Simulation summary

Task: estimate the DFT (r2SCAN) result for orthorhombic Al6Fe5 (Immm).
Answer: mean energy of a set of vacancies 0.44 eV

Task: estimate the hybrid DFT (HSE06) result for triclinic C5H11F4N2P (P-1).
Answer: computed least direct gap 5.01 eV and computed band gap with spin-orbit coupling 5.01 eV

Task: estimate the r2SCAN shifted to the HSE06 gap result for monoclinic Na3Rh2S6V (C2/m).
Answer: refractive index at long wavelengths 2.71, electronic permittivity 7.36, refractive index at 589 nm 3.05, birefringence at long wavelengths 0.445, birefringence at 589 nm 0.659 and onset of direct absorption at 1 per μm 2.26 eV

Task: estimate the r2SCAN+U result for rhombohedral LaMn2O12Sr3Ti2 (R-3m).
Answer: field gradient Vzz (La) -5.53 ×10²¹ V/m², field gradient's asymmetry (La) 0.02, quadrupole coupling size (La) 27.5 MHz, highest NQR line (La) 5.90 MHz, field gradient Vzz (Mn) -3.08 ×10²¹ V/m² and field gradient's asymmetry (Mn) 0.16

Q: What does r2SCAN+rVV10 give for triclinic C8H12BiCu2I5N4 (P-1)?
A: The mean Bader basin volume (Bi) is 24.5 Å³, the mean Bader basin volume (Cu) is 14.3 Å³, the mean Bader basin volume (C) is 10.6 Å³, the mean Bader basin volume (N) is 19.0 Å³, the mean Bader basin volume (H) is 6.3 Å³ and the mean Bader basin volume (I) is 47.9 Å³.

Q: What does Stillinger-Weber (force field) give for Hg3Zn2Se5 (Cm)?
A: The bulk modulus is 57 GPa.

Q: What does r2SCAN+rVV10 give for orthorhombic BaLiPuSe3 (Cmcm)?
A: The nearest neighbours (Li–Se) is 2.52 Å, the nearest neighbours (Pu–Se) is 2.89 Å and the nearest neighbours (Ba–Se) is 3.27 Å.

Task: estimate the DFT (r2SCAN) result for hexagonal AgAuGe2La2 (P-6m2).
Answer: sunlight absorbed by an opaque piece 49 %, daylight through a 10 nm film 31 %, width of hyperbolic range 0.00 eV and mean interband ε2 from 800 to 2500 nm 25

Q: What does DFT (r2SCAN) give for Ca2Pt4AlSi3 (P-4m2)?
A: The plasma frequency is 4.55 eV, the rms Fermi velocity is 5.29 ×10⁵ m/s, the resistivity times mean free path is 13.0 ×10⁻¹⁶ Ω m², the lowest plasma frequency is 2.67 eV, the highest plasma frequency is 5.24 eV and the resistivity times mean free path along best axis is 9.72 ×10⁻¹⁶ Ω m².

Q: What does r2SCAN with spin–orbit coupling give for hole-type charge carriers in orthorhombic O4Sc4Se3 (Amm2) (remark: The undoped crystal's own electrons and holes change the coefficient by 10 μV/K or more up to 10¹⁸ per cm³ at 900 K, and the second set's often at heavier doping and lower temperature too. Those values hang on the gap, and on giving electrons and holes the same relaxation time. r2SCAN usually makes a gap too narrow. HSE06 gives these bands a gap of 1.39 eV)?
A: The highest power factor over relaxation time (300 K) is 32 ×10¹⁰ W/(m K² s), the highest power factor over relaxation time (600 K) is 73 ×10¹⁰ W/(m K² s) and the highest power factor over relaxation time (900 K) is 120 ×10¹⁰ W/(m K² s).

Q: What does DFT (r2SCAN) give for hexagonal aluminum(III) oxide (P63/mmc) (remark: without LO-TO splitting)?
A: The highest zone-center phonon frequency is 858 cm-1.
In the lab, Al2O3 (corundum, R-3c) shows a highest zone-centre phonon of 751 cm⁻¹ (ceramic, Raman backscattering).

Q: What does DFT (r2SCAN) give for tetragonal BiO4Pd2 (I41/a)?
A: The states at the Fermi level per eV per atom of its element (Bi 6s) is 0.20, the states at the Fermi level per eV per atom of its element (Bi 6p) is 0.036, the states at the Fermi level per eV per atom of its element (Pd 4d) is 0.95 and the states at the Fermi level per eV per atom of its element (O 2p) is 0.39.

Q: What does r2SCAN with HSE06 band edges give for F on O's site in CdPtGeO5 (C2/c) (site 4e at 0 0.09 0.25, in equilibrium with the phases into which the crystal would decompose)?
A: The formation energy with Fermi level in mid gap is 1.58 eV.

Q: What does r2SCAN, from the optical spectrum give for orthorhombic Ba5CsNb2O18Ta4 (Pmmm)?
A: The plasma energy of the free electrons is 3.95 eV.

Task: estimate the HSE06 with spin–orbit coupling result for hole-type charge carriers in orthorhombic AsCdGeP (I212121).
Answer: Seebeck coefficient at 300 K (doping 1e+18 per cm³) 373 μV/K, Seebeck coefficient at 300 K (doping 1e+19 per cm³) 206 μV/K, Seebeck coefficient at 300 K (doping 1e+20 per cm³) 104 μV/K and Seebeck coefficient at 300 K (doping 1e+21 per cm³) 43 μV/K

Q: What does DFT (r2SCAN) give for HfNiZn5 (P4/mmm)?
A: The interband ε2 (3 eV) is 12 and the interband ε2 (5 eV) is 5.9.